DFT results

When Ba<sub>2</sub>Au<sub>6</sub>Si<sub>3</sub> (space group P-62m, no. 189) is calculated with DFT (r2SCAN), the energy above the ground-state hull is 76 meV per atom, the cohesive energy (E<sub>coh</sub>) is 3.99 eV per atom, the D(E<sub>F</sub>) is 0.41 per eV per atom, the unrenormalised electronic heat capacity coefficient is 10.7 mJ/(mol K²), the calculated density is 10.46 g/cm3 and the formation energy E<sub>f</sub> calculated with spin–orbit coupling (SOC) is -0.487 eV per atom.

We ran DFT (r2SCAN) on Sc<sub>8</sub>As<sub>3</sub>PTe<sub>4</sub> (space group R-3m, no. 166) and found that its energy above the ground-state hull is 38 meV per atom, its cohesive energy (E<sub>coh</sub>) is 4.86 eV per atom, its D(E<sub>F</sub>) is 0.47 per eV per atom, its unrenormalised electronic heat capacity coefficient is 17.8 mJ/(mol K²), its calculated density is 5.15 g/cm3 and its formation energy E<sub>f</sub> calculated with spin–orbit coupling (SOC) is -1.522 eV per atom.

When CaCu<sub>5</sub>In<sub>7</sub> (space group Imm2, no. 44) is calculated with DFT (r2SCAN), the energy above the ground-state hull is 60 meV per atom, the cohesive energy (E<sub>coh</sub>) is 3.07 eV per atom, the D(E<sub>F</sub>) is 0.29 per eV per atom, the unrenormalised electronic heat capacity coefficient is 8.8 mJ/(mol K²) and the calculated density is 7.90 g/cm3.

When HfMoB<sub>4</sub> (space group P6/mmm, no. 191) is calculated with PET-OMAD-S (machine-learned potential), the lowest zone-centre optic mode frequency (negative when imaginary) is 140.1 cm^-1, the mean linear expansion coefficient α at 300 K is 7.651 ppm/K, the in-plane (⊥ c) coefficient of linear thermal expansion at 300 K is -1.037 ppm/K, the c-axis coefficient of thermal expansion (CTE) at 300 K is 25.03 ppm/K, the Grüneisen parameter at 300 K is 1.918 and the isobaric heat capacity at 300 K is 102.48 J/(mol K).

When amorphous Zr68P18Cu14 is calculated with DFT (r2SCAN) (remark: a learned potential made the glass), the S<sub>vib</sub>(300 K) is 4.15 k_B per atom and the zero-point energy is 31.2 meV per atom.

We ran PBEsol+DMFT on Nb<sub>7</sub>WCo<sub>16</sub> (space group P-43m, no. 215) and found that its coefficient of the T-linear term in the electronic heat capacity is 114.22 mJ/(mol K²).

When NbPt<sub>2</sub> (space group I4/mmm, no. 139) is calculated with PBEsol+DMFT, the coefficient of the T-linear term in the electronic heat capacity is 3.825 mJ/(mol K²).

We ran PBEsol+DMFT on Mo5Al2C3 (space group R-3m) and found that its coefficient of the T-linear term in the electronic heat capacity is 17.06 mJ/(mol K²).

We ran DFT (r2SCAN) on C15 CeNi<sub>2</sub> and found that its energy above the ground-state hull is 35 meV per atom, its cohesive energy (E<sub>coh</sub>) is 4.74 eV per atom, its D(E<sub>F</sub>) is 1.44 per eV per atom, its unrenormalised electronic heat capacity coefficient is 10.20 mJ/(mol K²) and its calculated density is 9.47 g/cm3. In the lab, it shows a Sommerfeld coefficient of 29.4 mJ/(mol K²) (MgCu2 type, low-temperature linear term).

When tellurite (TeO<sub>2</sub>) is calculated with r2SCAN+rVV10, the constant-volume heat capacity at 50 K is 12.6 J/(mol K), the constant-volume heat capacity at 100 K is 27.6 J/(mol K), the constant-volume heat capacity at 200 K is 48.0 J/(mol K), the constant-volume heat capacity at 298 K is 58.8 J/(mol K), the constant-volume heat capacity at 600 K is 69.9 J/(mol K) and the constant-volume heat capacity at 1000 K is 72.9 J/(mol K). In the lab, TeO2 (P41212) shows a heat capacity of 66.5 J/(mol K) (298 K).

We ran DFT (r2SCAN) on Ta<sub>6</sub>Mn<sub>7</sub> (space group R-3m, no. 166) and found that its energy above the ground-state hull is 36 meV per atom, its cohesive energy (E<sub>coh</sub>) is 5.50 eV per atom, its D(E<sub>F</sub>) is 0.83 per eV per atom, its unrenormalised electronic heat capacity coefficient is 25.3 mJ/(mol K²), its calculated density is 12.6 g/cm3 and its formation energy E<sub>f</sub> calculated with spin–orbit coupling (SOC) is -0.091 eV per atom.

When Nb2VAu2 (space group I4/mmm) is calculated with PBEsol+DMFT, the coefficient of the T-linear term in the electronic heat capacity is 11.445 mJ/(mol K²).

When Nb<sub>2</sub>Fe<sub>3</sub>Ir (space group P6<sub>3</sub>/mmc, no. 194) is calculated with DFT (r2SCAN), the energy above the ground-state hull is 54 meV per atom, the cohesive energy (E<sub>coh</sub>) is 5.87 eV per atom, the D(E<sub>F</sub>) is 0.87 per eV per atom, the unrenormalised electronic heat capacity coefficient is 12.30 mJ/(mol K²), the calculated density is 10.57 g/cm3 and the formation energy E<sub>f</sub> calculated with spin–orbit coupling (SOC) is -0.214 eV per atom.

When MgPdCuAu (space group Pmmm) is calculated with DFT (r2SCAN), the energy above the ground-state hull is 0.0 meV per atom, the cohesive energy (E<sub>coh</sub>) is 3.74 eV per atom, the D(E<sub>F</sub>) is 0.19 per eV per atom, the unrenormalised electronic heat capacity coefficient is 1.80 mJ/(mol K²), the calculated density is 10.91 g/cm3 and the formation energy E<sub>f</sub> calculated with spin–orbit coupling (SOC) is -0.461 eV per atom.

When Y<sub>4</sub>PtAsS<sub>2</sub> (space group P2/m, no. 10) is calculated with DFT (r2SCAN), the energy above the ground-state hull is 71 meV per atom, the cohesive energy (E<sub>coh</sub>) is 5.74 eV per atom, the D(E<sub>F</sub>) is 0.49 per eV per atom, the unrenormalised electronic heat capacity coefficient is 9.20 mJ/(mol K²), the calculated density is 6.22 g/cm3 and the formation energy E<sub>f</sub> calculated with spin–orbit coupling (SOC) is -1.868 eV per atom.

We ran DFT (r2SCAN) on In<sub>8</sub>Ga<sub>2</sub>Bi (space group C2/m, no. 12) and found that its cohesive energy (E<sub>coh</sub>) is 2.41 eV per atom, its D(E<sub>F</sub>) is 0.45 per eV per atom, its unrenormalised electronic heat capacity coefficient is 11.8 mJ/(mol K²), its calculated density is 7.40 g/cm3 and its formation energy E<sub>f</sub> calculated with spin–orbit coupling (SOC) is 0.059 eV per atom.

We ran DFT (r2SCAN) on Nb<sub>2</sub>RuSi<sub>2</sub> (space group C2/m, no. 12) and found that its energy above the ground-state hull is 57 meV per atom, its cohesive energy (E<sub>coh</sub>) is 6.36 eV per atom, its D(E<sub>F</sub>) is 0.39 per eV per atom, its unrenormalised electronic heat capacity coefficient is 4.55 mJ/(mol K²) and its calculated density is 7.51 g/cm3.

When Sr<sub>2</sub>Ir<sub>3</sub>AuSb<sub>4</sub> (space group P-4m2, no. 115) is calculated with DFT (r2SCAN), the energy above the ground-state hull is 107 meV per atom, the cohesive energy (E<sub>coh</sub>) is 4.42 eV per atom, the D(E<sub>F</sub>) is 0.45 per eV per atom, the unrenormalised electronic heat capacity coefficient is 10.6 mJ/(mol K²), the calculated density is 10.4 g/cm3 and the formation energy E<sub>f</sub> calculated with spin–orbit coupling (SOC) is -0.556 eV per atom.

When α-MoB is calculated with r2SCAN with the coupling to phonons, the r2SCAN Sommerfeld coefficient is 2.03 mJ/(mol K²). Measurements on MoB (phase not stated) find a Sommerfeld coefficient of 2.32 mJ/(mol K²).

We ran r2SCAN+rVV10 on TlAg3VSe4 (space group P-43m) and found that its energy above the ground-state hull is 106 meV per atom, its cohesive energy (E<sub>coh</sub>) is 3.40 eV per atom, its D(E<sub>F</sub>) is 0.19 per eV per atom, its unrenormalised electronic heat capacity coefficient is 4.05 mJ/(mol K²), its calculated density is 5.93 g/cm3 and its formation energy E<sub>f</sub> calculated with spin–orbit coupling (SOC) is -0.318 eV per atom.

We ran DFT (r2SCAN) on LaCo<sub>2</sub>PN (space group Cmcm, no. 63) and found that its energy above the ground-state hull is 157 meV per atom, its cohesive energy (E<sub>coh</sub>) is 5.17 eV per atom, its D(E<sub>F</sub>) is 0.59 per eV per atom, its unrenormalised electronic heat capacity coefficient is 6.95 mJ/(mol K²) and its calculated density is 7.29 g/cm3.

When LaNiO<sub>3</sub> (space group Imma, no. 74) (-4.5% (001) biaxial strain) is calculated with PBEsol+DMFT, the coefficient of the T-linear term in the electronic heat capacity is 7.530 mJ/(mol K²). Measurements on LaNiO3 (R-3c) find a Sommerfeld coefficient of 11.7 mJ/(mol K²) (on a single crystal).

When EuAl<sub>3</sub>(BO<sub>3</sub>)<sub>4</sub> (space group C2, no. 5) is calculated with DFT (r2SCAN), the constant-volume heat capacity at 50 K is 24 J/(mol K), the constant-volume heat capacity at 100 K is 82 J/(mol K), the constant-volume heat capacity at 200 K is 208 J/(mol K), the constant-volume heat capacity at 298 K is 292 J/(mol K), the constant-volume heat capacity at 600 K is 414 J/(mol K) and the constant-volume heat capacity at 1000 K is 462 J/(mol K).

We ran DFT (r2SCAN) on RuTi (space group R-3m) and found that its mean linear expansion coefficient α at 300 K is 6.106 ppm/K, its Grüneisen parameter at 300 K is 1.616, its isobaric heat capacity at 300 K is 46.00 J/(mol K) and its S(298.15 K) is 51.78 J/(mol K).

We ran DFT (r2SCAN) on Sr<sub>3</sub>Au<sub>2</sub>Ga<sub>9</sub> (space group Immm, no. 71) and found that its energy above the ground-state hull is 92 meV per atom, its cohesive energy (E<sub>coh</sub>) is 3.18 eV per atom, its D(E<sub>F</sub>) is 0.30 per eV per atom, its unrenormalised electronic heat capacity coefficient is 9.9 mJ/(mol K²), its calculated density is 7.33 g/cm3 and its formation energy E<sub>f</sub> calculated with spin–orbit coupling (SOC) is -0.485 eV per atom.

We ran r2SCAN+U+rVV10 on HgInVI<sub>6</sub> (space group P312, no. 149) and found that its energy above the ground-state hull is 103 meV per atom, its D(E<sub>F</sub>) is 0.43 per eV per atom, its unrenormalised electronic heat capacity coefficient is 9.18 mJ/(mol K²), its calculated density is 5.70 g/cm3 and its formation energy E<sub>f</sub> calculated with spin–orbit coupling (SOC) is -0.478 eV per atom.

When YZn<sub>4</sub>Ga<sub>3</sub> (space group P4/mmm, no. 123) is calculated with DFT (r2SCAN), the energy above the ground-state hull is 21 meV per atom, the cohesive energy (E<sub>coh</sub>) is 2.63 eV per atom, the D(E<sub>F</sub>) is 0.20 per eV per atom, the unrenormalised electronic heat capacity coefficient is 3.84 mJ/(mol K²) and the calculated density is 6.60 g/cm3.

When CaNiPdGeSi (space group Pma2, no. 28) (superlattice, 2/2 stacking) is calculated with PBEsol+DMFT, the coefficient of the T-linear term in the electronic heat capacity is 5.360 mJ/(mol K²).

When AlB2-type VB<sub>2</sub> is calculated with PBEsol+DMFT, the coefficient of the T-linear term in the electronic heat capacity is 3.495 mJ/(mol K²). When it is measured, the Sommerfeld coefficient is 3.99 mJ/(mol K²) (from the heat capacity, on a strongly textured, nearly single-crystalline sample).

We ran PBEsol+DMFT on the TiNbVSn (1 1 0) surface (space group F-43m, no. 216) (6.8 Å thick layer) and found that its coefficient of the T-linear term in the electronic heat capacity is 25.396 mJ/(mol K²).

When K<sub>3</sub>P<sub>11</sub> (space group Pbcn, no. 60) is calculated with r2SCAN+rVV10, the vibrational entropy at 50 K is 59 J/(mol K), the vibrational entropy at 100 K is 144 J/(mol K), the vibrational entropy at 200 K is 293 J/(mol K), the vibrational entropy at 298 K is 406 J/(mol K), the vibrational entropy at 600 K is 631 J/(mol K) and the vibrational entropy at 1000 K is 806 J/(mol K).

We ran DFT (r2SCAN) on Ca<sub>2</sub>Cu<sub>4</sub>GaSi<sub>3</sub> (space group P4mm, no. 99) and found that its energy above the ground-state hull is 11 meV per atom, its cohesive energy (E<sub>coh</sub>) is 4.06 eV per atom, its D(E<sub>F</sub>) is 0.36 per eV per atom, its unrenormalised electronic heat capacity coefficient is 8.5 mJ/(mol K²) and its calculated density is 4.94 g/cm3.